Computed values

RhCo3Ag3Au (space group P-4m2)
functional: MACE-MPA-0 (machine-learned potential)
E_f: 0.34 eV atom⁻¹

D022 TaPd3 (space group I4/mmm)
functional: AM05
E_f: -0.53 eV atom⁻¹
experiment: formation enthalpy -144.4 kJ/mol (direct synthesis calorimetry at 1473 K)

HfWO4 (space group I-4m2)
functional: r²SCAN+rVV10
remark: doubtful: it includes the strain energy of another functional's geometry
E_f: -2.76 eV atom⁻¹

Ba3SrGe2 (space group Ibam)
functional: r2SCAN
E_f: -0.60 eV atom⁻¹